Task: estimate the r2SCAN result for CoCu₂ in Cmcm.
Answer: minimum Co–Co interatomic distance 2.47 Å and minimum Cu–Cu interatomic distance 2.49 Å

Task: estimate the r2SCAN+rVV10 result for C₁₂H₄F₆ in C2/c.
Answer: splitting of the top two valence bands 0.19 eV

Task: estimate the r2SCAN result for CoSc(BO3)2 in R-3.
Answer: mass per unit volume 4.14 g cm⁻³, energy relative to the most stable decomposition products 41 meV per atom and cohesive energy of the solid 6.39 eV per atom

Task: estimate the r2SCAN result for ScNi₅ in F4̄3m.
Answer: √⟨v_F²⟩ 2.16 10⁵ m/s, unscreened plasma frequency along a 3.24 eV, ħω_p,b 3.24 eV and c-axis plasma energy ħω_p 3.24 eV

Task: estimate the PBEsol+DMFT at 600 K with a fixed double counting, paramagnetic result for Ti₄Mn₃Ga in Im3̄m (double counting: fixed, bands: pbesol, kelvin: 600).
Answer: paramagnetic DMFT band gap 0.0 eV, DMFT mass renormalization 1.38, Sommerfeld parameter γ per f.u. in dynamical mean-field theory (DMFT) 26.6 mJ/(mol K²), largest PM-state long-lived site magnetic moment along one axis calculated with DMFT 0.43 Bohr magnetons and largest DMFT instantaneous on-site magnetic moment (z component) 1.94 Bohr magnetons

Task: estimate the HSE06 result for TaNb₂Se₄ in C2/m.
Answer: maximum absolute local magnetic moment on Ta (atomic-sphere integration) 0.72 Bohr magnetons

Task: estimate the SevenNet-0 (machine-learned potential) result for Ba₂Sr₃Pd in Immm (remark: without LO-TO splitting).
Answer: highest-frequency Γ mode without LO–TO splitting 119 1/cm

Task: estimate the HSE06 result for Cd(NH₂)I in Pmma.
Answer: calculated smallest direct gap 3.63 eV

Task: estimate the r2SCAN+U result for Ca₂TiWO₆ in P1̄.
Answer: total magnetic moment per atom 0.0 μB per atom

Task: estimate the PBEsol result for TaPtCuZn in F4̄3m.
Answer: mean density of states in a window of roughly ±0.2 eV centred on E_F 0.332 states/eV per atom, average v_F 2.931 10⁵ m/s, modulus of rigidity (Hill average) 26.92 GPa, E_VRH 77.43 GPa, elastic tensor component C11 208.9 GPa and elastic tensor component C12 208.1 GPa

Q: What does HSE06 + spin-orbit coupling give for electrons in Li2HfO3 in C2/c?
A: The S (300 K, doping 1e+18 cm⁻³) is -467 μV K⁻¹, the S (300 K, doping 1e+19 cm⁻³) is -272 μV K⁻¹, the S (300 K, doping 1e+20 cm⁻³) is -112 μV K⁻¹ and the S (300 K, doping 1e+21 cm⁻³) is -53 μV K⁻¹.

Q: What does HSE06 give for SrBiO3 in P21/c?
A: The calculated band gap is 1.2 eV.

Task: estimate the r2SCAN result for AgMgSe₂ in P4/mmm.
Answer: compression modulus 73 GPa

Q: What does r2SCAN give for Mg₄PdGa₃ in Pmm2 (remark: metallic, and in good metals electrons carry most of the heat)?
A: The Pugh ratio (K/G) is 2.35, the speed of longitudinal sound waves is 4.50 km/s, the transverse sound velocity is 2.35 km/s, the mean acoustic wave velocity is 2.63 km/s, the Θ_D is 297 K and the κ_min is 0.74 W m-1 K-1.

Task: estimate the r2SCAN and r2SCAN+rVV10 result for Mg5Te4S in I-4m2 (remark: signs depend on the cell's orientation).
Answer: linear electrooptic coefficient r13 (electronic only) 1.29 pm/V and linear electrooptic coefficient r51 (electronic only) 1.27 pm/V

As measured, LiO2 (Fm-3m) has a volume of 8.59 Å³/atom (diffraction).
Task: estimate the PET-MAD-S 1.6 (machine-learned potential) result for LiO₂ in Pa3̄.
Answer: atomic volume 9 Å^3/atom

Task: estimate the r2SCAN+U+rVV10 result for NiSb2F12 in P-1 (at 300 K).
Answer: cubic anharmonic force as a percentage of the harmonic force at classical thermal displacements 17, percentage contribution of four-phonon processes to the scattering of heat-carrying phonons 16 and off-diagonal contribution to lattice thermal conductivity in percent 13

Task: estimate the r2SCAN result for MgNiIr2 in Cm.
Answer: reflectance at 450 nm 58 %, reflectance at 550 nm 63 %, reflectance at 633 nm 65 % and reflectance at 650 nm 65 %

Task: estimate the MACE-MPA-0 (machine-learned potential) result for Mg2NiCd in Fm-3m (on the lattice of Mg2NiCu).
Answer: modulus of rigidity (Hill average) 41.11 GPa, E_VRH 111.2 GPa, elastic tensor component C11 146.9 GPa, elastic tensor component C12 114.8 GPa, elastic tensor component C44 75.58 GPa and Poisson's ratio (Voigt–Reuss–Hill average) 0.352

Q: What does r2SCAN+rVV10 with HSE06 band edges give for substitutional Cl on the S site in BS₂ in P2₁/c (site 4e at 0.24 0.03 0.27, in the growth that favours it most)?
A: The E_f(q = +1, E_F = E_VBM) is 1.03 eV, the E_f(q = 0, E_F = E_VBM) is 1.91 eV and the E_f(q = -1, E_F = E_VBM) is 3.57 eV.

Task: estimate the HSE06 result for a S-on-Zn antisite in cubic ZnIn₂S₄ in Fd3̄m.
Answer: (+/0) thermodynamic transition level above the valence band edge 0.91 eV, (+/0) thermodynamic transition level below the conduction band edge 1.45 eV, (0/−) thermodynamic transition level above the valence band edge 1.59 eV, (0/−) thermodynamic transition level below the conduction band edge 0.77 eV, (−/2−) thermodynamic transition level above the valence band edge 1.95 eV and (−/2−) thermodynamic transition level below the conduction band edge 0.41 eV

Task: estimate the r2SCAN result for Rb₂UO₄ in I4/mmm.
Answer: shear modulus G 26.9 GPa, Young modulus 70.0 GPa, Poisson's ratio 0.30, mass per unit volume 5.92 g cm⁻³, inverse volume compressibility 56.1 GPa and A^U 3.0

Q: What does HSE06 give for the (100) face of WCoPt₂ in I4/mmm (3.8 Å film)?
A: The calculated band gap is 0.0 eV.

Q: What does r2SCAN+D4 give for LiHTeO4 in Pc?
A: The mass per unit volume is 4.44 g cm⁻³ and the energy relative to the most stable decomposition products is 35 meV per atom.